{"formula": "spinel CoO4V2", "case": "u: 8.0, double counting: fixed, kelvin: 600", "xc": "PBEsol+DMFT at 600 K with U = 8 eV and a fixed double counting, paramagnetic", "paramagnet's gap by DMFT [eV]": 0.3, "paramagnet's largest lasting local moment along one axis by DMFT [μB]": 2.8, "largest instantaneous local moment along one axis by DMFT [μB]": 2.80}
{"formula": "ordered Nb0.5Ta0.5C", "sg": "P4/nmm", "xc": "PBEsol", "remark": "without LO-TO splitting", "highest zone-center phonon frequency [cm-1]": 637}
{"formula": "La6Mn4O7P4", "sg": "R-3m", "xc": "r²SCAN", "largest atomic moment [μB]": 3.84, "magnetisation [T]": 0.00, "lead of parallel spins over the best other order [meV per magnetic atom]": -378}
{"formula": "FePt3", "sg": "P4/mmm", "case": "Au at the Pt position (site 1 of 2), 1 of 24 replaced", "xc": "PBEsol", "density of states within about 0.4 eV of the Fermi level [states/eV per atom]": 0.983, "net spin moment of the cell [μB]": 0.000, "largest spin moment on one atom [μB]": 3.303}
{"formula": "BeGe2Hf3Tc3", "sg": "P-62m", "xc": "anisotropic Eliashberg theory in r²SCAN", "superconducting temperature by anisotropic Eliashberg theory in r2SCAN [K]": 0.9}
{"formula": "LaRh2B2", "sg": "Fddd", "xc": "r²SCAN", "density [g/cm³]": 8.06, "energy above competing phases [meV/atom]": -9, "cohesive energy [eV/atom]": 6.20, "states at Fermi level [per eV per atom]": 0.38}
{"formula": "Mn3O2S", "sg": "C2221", "xc": "PBE", "lead of parallel spins over the best other order [meV per magnetic atom]": -428}
{"formula": "YAlN2", "sg": "P3m1", "case": "-1.5% biaxial strain in the (0001) plane", "xc": "LDA", "hole mass (harmonic mean over directions) [m_e]": 1.248, "energy relative to the unstrained cell [meV/atom]": 3.360, "mean in-plane stress, positive in tension [GPa]": -2.691}
{"formula": "B3N2P", "sg": "I-4m2", "xc": "PET-MAD-S 1.6 (machine-learned potential)", "lowest optical phonon at the zone centre (negative if imaginary) [cm⁻¹]": 373.9}
{"formula": "B9CoN9", "sg": "R3m", "xc": "r²SCAN", "density [g/cm³]": 3.93, "energy above competing phases [meV/atom]": 205, "cohesive energy [eV/atom]": 6.55, "states at Fermi level [per eV per atom]": 0.09}
{"formula": "F6InK3", "sg": "R-3", "xc": "r²SCAN", "net magnetic moment [μB/atom]": 0.00}
{"formula": "1T-CNb2S2", "sg": "P-3m1", "case": "two-dimensional structure, 2 layers thick", "xc": "LDA", "cleavage energy [J/m2]": 0.23}
{"formula": "brannerite-type MnV2O6", "sg": "C2/m", "xc": "r²SCAN+U+rVV10", "volume [Å³/atom]": 11.1, "measured": "volume = 11.39 Å³/atom (diffraction)"}
{"formula": "CsFO3W", "sg": "Cm", "xc": "HSE06", "calculated band gap [eV]": 3.17}
{"formula": "LaPd2As2", "sg": "I4/mmm", "xc": "PBEsol", "volume [Å³/atom]": 19.0}
{"formula": "Ag2Cd5In4Se12", "sg": "P21", "xc": "r²SCAN+rVV10", "formation energy [eV/atom]": -0.64}
{"formula": "LiI", "sg": "P63mc", "xc": "PBEsol", "volume [Å³/atom]": 32.2, "measured": "LiI (Fm-3m): volume = 27.00 Å³/atom (diffraction)"}
{"formula": "BiNiO3", "sg": "P21/c", "xc": "r²SCAN+rVV10", "density [g/cm³]": 9.44, "energy above competing phases [meV/atom]": 16, "cohesive energy [eV/atom]": 4.42, "states at Fermi level [per eV per atom]": 0.03}
{"formula": "tetragonal Ag2CdI4", "sg": "I-42m", "xc": "r²SCAN, of the electrons alone, at long wavelengths", "birefringence": 0.006, "refractive index": 2.122}
{"formula": "AlCu2Mo", "sg": "F-43m", "xc": "PBEsol", "net magnetic moment [μB/atom]": 0.30}
{"formula": "CuGa6Pd2", "sg": "P-3m1", "xc": "r²SCAN", "shear modulus [GPa]": 26, "Young's modulus [GPa]": 71}
{"formula": "MoP2", "sg": "C2/m", "xc": "r²SCAN+rVV10", "net magnetic moment [μB/atom]": 0.00}
{"formula": "Mn5Ga2Sn", "sg": "Imm2", "xc": "r²SCAN+rVV10", "volume [Å³/atom]": 14.9}
{"formula": "Cu2KP2Y", "sg": "P-3m1", "xc": "r²SCAN", "net magnetic moment [μB/atom]": 0.00}
{"formula": "Ba2HfO6Sn", "sg": "Fm-3m", "xc": "HSE06", "calculated band gap [eV]": 5.91}
{"formula": "CdPbTe2", "sg": "R3m", "case": "In at the Cd position, 1 of 7 replaced", "xc": "PET-OMAD-S+D3(BJ) (machine-learned potential)", "substitution energy [eV]": -0.11}
{"formula": "α-AuSe", "xc": "r²SCAN+rVV10", "density [g/cm³]": 9.69, "energy above competing phases [meV/atom]": -51, "cohesive energy [eV/atom]": 3.34}
{"formula": "ILi2NiO6", "sg": "R3", "xc": "r²SCAN+U", "remark": "the magnetic order is undecided", "largest atomic moment [μB]": 0.99, "magnetisation [T]": 0.11, "lead of parallel spins over the best other order [meV per magnetic atom]": 1}
{"formula": "RbAu2Br7", "sg": "C2/c", "xc": "r²SCAN+rVV10", "net magnetic moment [μB/atom]": 0.00}
{"formula": "w-BN", "sg": "P63mc", "case": "(11-20) biaxial strain, ε = -0.8%", "xc": "PBEsol", "Poisson's ratio (Hill average)": 0.131, "longitudinal speed of sound in a polycrystal [km/s]": 16.24, "transverse speed of sound in a polycrystal [km/s]": 10.59, "elastic Debye temperature [K]": 1923, "measured": "BN (F-43m): Poisson's ratio = 0.12 (single crystal, dense-aggregate value from single-crystal elastic constants); unstrained BN (wurtzite, P63mc): longitudinal speed of sound = 16000 m/s (orientational average, inelastic X-ray scattering), transverse speed of sound = 11450 m/s (orientational average, inelastic X-ray scattering), Debye temperature = 1400 K (300 K)"}
{"formula": "H4P2", "sg": "P21/c", "xc": "r²SCAN+D4", "formation energy [eV/atom]": -0.01}
{"formula": "RaIn2Ga2", "sg": "I4/mmm", "xc": "PBEsol", "net magnetic moment [μB/atom]": 0.00}